Computed values

At the DFT (r2SCAN) level, ordered Sn0.125Ge0.875 (P-43m, cubic) (lattice parameters set to SnSi7 values) shows a VRH shear modulus G of 53.60 GPa, an aggregate Young's modulus Y (VRH) of 137.9 GPa, an elastic modulus C11 of 158.2 GPa, an elastic modulus C12 of 82.26 GPa, an elastic modulus C44 of 67.52 GPa and a ν_VRH of 0.286.
According to PET-OMat-S (machine-learned potential), AuAg2In (P-6m2, hexagonal) has a VRH shear modulus G of 15.31 GPa, an aggregate Young's modulus Y (VRH) of 42.96 GPa, an elastic modulus C11 of 79.67 GPa, an elastic modulus C12 of 61.91 GPa, an elastic modulus C13 of 76.81 GPa and an elastic modulus C33 of 115.5 GPa.
According to PET-MAD-S 1.6 (machine-learned potential), Al3P2N (Imm2, orthorhombic) has a VRH shear modulus G of 66.52 GPa, an aggregate Young's modulus Y (VRH) of 166.1 GPa, a ν_VRH of 0.249, a hardness (Vickers, empirical estimate) of 10.04 GPa, a vL (polycrystal) of 8.700 km/s and a polycrystalline transverse sound velocity of 5.032 km/s.
At the DFT (PBEsol) level, CdZnS2 (P3m1) shows a VRH shear modulus G of 23.39 GPa, an aggregate Young's modulus Y (VRH) of 62.90 GPa, an elastic modulus C11 of 95.78 GPa, an elastic modulus C12 of 51.85 GPa and an elastic modulus C13 of 46.93 GPa.
According to EAM (force field), MoFePt2 (Pmmm, orthorhombic) has a VRH shear modulus G of 58.75 GPa, an aggregate Young's modulus Y (VRH) of 161.7 GPa, a ν_VRH of 0.376, a vL (polycrystal) of 4.337 km/s, a polycrystalline transverse sound velocity of 1.930 km/s and a Debye temperature (elastic) of 267.4 K.
At the DFT (PBEsol) level, chalcopyrite copper gallium telluride shows a VRH shear modulus G of 26.58 GPa, an aggregate Young's modulus Y (VRH) of 68.88 GPa, an elastic modulus C11 of 79.38 GPa, an elastic modulus C12 of 45.02 GPa, an elastic modulus C13 of 44.59 GPa and an elastic modulus C33 of 78.52 GPa. In experiments on it, the Young's modulus is 60.4 GPa (chalcopyrite, ultrasound).
At the GFN1-xTB (tight binding) level, cubic titanium carbide shows a VRH shear modulus G of 140.5 GPa, an aggregate Young's modulus Y (VRH) of 359.7 GPa, an elastic modulus C11 of 463.6 GPa, an elastic modulus C12 of 177.4 GPa, an elastic modulus C44 of 138.8 GPa and a ν_VRH of 0.280. In the lab, TiC (Fm-3m) shows a shear modulus of 193.1 GPa, a Young's modulus of 440 GPa, a C11 of 500 GPa (cubic, single crystal, 298 K), a C12 of 113 GPa, a C44 of 178 GPa (single crystal, 298 K) and a Poisson's ratio of 0.182 (rock salt).
According to PET-OMat-S (machine-learned potential), ordered InP0.25Sb0.75 (Amm2, orthorhombic) has a VRH shear modulus G of 18.92 GPa and an aggregate Young's modulus Y (VRH) of 49.17 GPa.
At the PET-OMAD-S (machine-learned potential) level, Ga3P2As (I-4m2, tetragonal) shows a VRH shear modulus G of 42.63 GPa, an aggregate Young's modulus Y (VRH) of 107.1 GPa, an elastic modulus C11 of 138.0 GPa, an elastic modulus C12 of 27.47 GPa, an elastic modulus C13 of 54.22 GPa and an elastic modulus C33 of 110.9 GPa.
According to PET-OMat-S (machine-learned potential), Li4Zn4AsP3 (P-43m) has a VRH shear modulus G of 54.37 GPa, an aggregate Young's modulus Y (VRH) of 123.7 GPa, a largest normal-mode wavenumber at the simulation cell's Brillouin-zone center of 394.5 cm⁻¹, a ΔH_mix relative to LiZnP (F-43m) and LiZnAs (F-43m) of 3.987 meV atom⁻¹, a ν_VRH of 0.137 and a vL (polycrystal) of 5.769 km/s.
According to PET-MAD-S 1.6 (machine-learned potential), TiWN (P4/nmm, tetragonal) has a VRH shear modulus G of 101.1 GPa, an aggregate Young's modulus Y (VRH) of 262.6 GPa, an elastic modulus C11 of 378.7 GPa, an elastic modulus C12 of 238.8 GPa, an elastic modulus C13 of 148.1 GPa and an elastic modulus C33 of 237.5 GPa.
According to DFT (PBEsol), Zn3HgSe4 (P-43m) has a VRH shear modulus G of 23.50 GPa, an aggregate Young's modulus Y (VRH) of 62.54 GPa, a largest normal-mode wavenumber at the simulation cell's Brillouin-zone center of 210.5 cm⁻¹, a ΔH_mix relative to ZnSe (F-43m) and HgSe (F-43m) of 14.96 meV atom⁻¹, a ν_VRH of 0.331 and a vL (polycrystal) of 3.875 km/s.
According to DFT (LDA), Ca3AsCl3 (Pm-3m) (on the lattice of Ca3PCl3) has a VRH shear modulus G of 31.74 GPa, an aggregate Young's modulus Y (VRH) of 79.02 GPa, an elastic modulus C11 of 126.8 GPa, an elastic modulus C12 of 14.05 GPa and an elastic modulus C44 of 21.18 GPa.
At the GFN1-xTB (tight binding) level, ordered AlAs0.75P0.25 (P-43m, cubic) shows a VRH shear modulus G of 30.47 GPa, an aggregate Young's modulus Y (VRH) of 79.60 GPa, a largest normal-mode wavenumber at the simulation cell's Brillouin-zone center of 386.3 cm⁻¹, a ΔH_mix relative to AlP (F-43m) and AlAs (F-43m) of -20.07 meV atom⁻¹, a ν_VRH of 0.306 and a hardness (Vickers, empirical estimate) of 4.600 GPa.
At the PET-OMAD-S (machine-learned potential) level, diamond-cubic germanium (P = 3 GPa) shows a VRH shear modulus G of 40.22 GPa, an aggregate Young's modulus Y (VRH) of 102.8 GPa, an elastic modulus C11 of 115.4 GPa, an elastic modulus C12 of 58.36 GPa, an elastic modulus C44 of 50.63 GPa and a ν_VRH of 0.279. In experiments on Ge (Fd-3m) at ambient pressure, the shear modulus is 52 GPa (300 K, sqrt(C44(C11-C12)/2) from single-crystal constants), the Young's modulus is 133 GPa (single crystal, 298 K, whisker, along its axis), the C12 is 48.26 GPa and the Poisson's ratio is 0.28. In experiments on Ge (diamond structure, Fd-3m) at ambient pressure, the C11 is 126 GPa (298 K) and the C44 is 67.1 GPa.
According to DFT (PBEsol), Sr2ZnN2 (I4/mmm, tetragonal) has a VRH shear modulus G of 37.64 GPa, an aggregate Young's modulus Y (VRH) of 96.32 GPa, an elastic modulus C11 of 127.5 GPa, an elastic modulus C12 of 35.19 GPa, an elastic modulus C13 of 38.97 GPa and an elastic modulus C33 of 183.7 GPa.
At the PET-OMAD-S (machine-learned potential) level, GaBP2 (R3m, rhombohedral) shows a VRH shear modulus G of 65.89 GPa, an aggregate Young's modulus Y (VRH) of 164.5 GPa, an elastic modulus C11 of 191.3 GPa, an elastic modulus C12 of 61.74 GPa, an elastic modulus C13 of 56.32 GPa and an elastic modulus C33 of 255.0 GPa.
At the PET-OMAD-S (machine-learned potential) level, ordered Ga0.5Al0.5Sb (I-42d, tetragonal) shows a VRH shear modulus G of 28.10 GPa, an aggregate Young's modulus Y (VRH) of 70.60 GPa, an elastic modulus C11 of 73.40 GPa, an elastic modulus C12 of 35.68 GPa, an elastic modulus C13 of 35.63 GPa and an elastic modulus C33 of 73.56 GPa.
At the SevenNet-0 (machine-learned potential) level, InGaAlAs3 (Cm) shows a VRH shear modulus G of 23.35 GPa, an aggregate Young's modulus Y (VRH) of 61.12 GPa, a ν_VRH of 0.309, a hardness (Vickers, empirical estimate) of 3.526 GPa, a vL (polycrystal) of 4.225 km/s and a polycrystalline transverse sound velocity of 2.222 km/s.
At the PBEsol+D3(BJ) level, rock salt magnesium sulfide shows a VRH shear modulus G of 61.43 GPa, an aggregate Young's modulus Y (VRH) of 147.8 GPa, an elastic modulus C11 of 180.8 GPa, an elastic modulus C44 of 54.51 GPa and a polycrystalline transverse sound velocity of 4.726 km/s.
According to PET-OMAD-S (machine-learned potential), w-boron nitride (P63mc, hexagonal) (P = 8 GPa) has a VRH shear modulus G of 370.1 GPa, an aggregate Young's modulus Y (VRH) of 850.4 GPa, an elastic modulus C11 of 928.7 GPa, an elastic modulus C12 of 193.7 GPa, an elastic modulus C13 of 74.95 GPa and an elastic modulus C33 of 1089 GPa. In experiments on BN (cubic, F-43m) at ambient pressure, the shear modulus is 405 GPa (polycrystal, 298 K, binderless sintered, grain size 2-12 um). In experiments on BN (α, P63/mmc) at ambient pressure, the Young's modulus is 33.73 GPa (ceramic, 298 K, hot-pressed, perpendicular to pressing direction).
According to PET-OMAD-S (machine-learned potential), cubic aluminum nitride (F-43m, cubic) has a VRH shear modulus G of 114.7 GPa, an aggregate Young's modulus Y (VRH) of 287.5 GPa, an elastic modulus C11 of 282.9 GPa, an elastic modulus C12 of 149.6 GPa, an elastic modulus C44 of 165.0 GPa and a largest normal-mode wavenumber at the simulation cell's Brillouin-zone center of 696.0 cm⁻¹. Measurements on AlN (P63mc) find a shear modulus of 131 GPa and a Young's modulus of 308 GPa (298 K).
According to PET-OMAD-S (machine-learned potential), HfNiGe (F-43m) has a VRH shear modulus G of 72.99 GPa, an aggregate Young's modulus Y (VRH) of 187.7 GPa, an elastic modulus C11 of 246.1 GPa, an elastic modulus C12 of 96.29 GPa, an elastic modulus C44 of 71.74 GPa and a ν_VRH of 0.286.
At the PET-OMat-S (machine-learned potential) level, AgCuAl (P3m1, trigonal) shows a VRH shear modulus G of 32.13 GPa, an aggregate Young's modulus Y (VRH) of 87.67 GPa, an elastic modulus C11 of 146.3 GPa, an elastic modulus C12 of 91.43 GPa, an elastic modulus C13 of 76.29 GPa and an elastic modulus C33 of 189.3 GPa.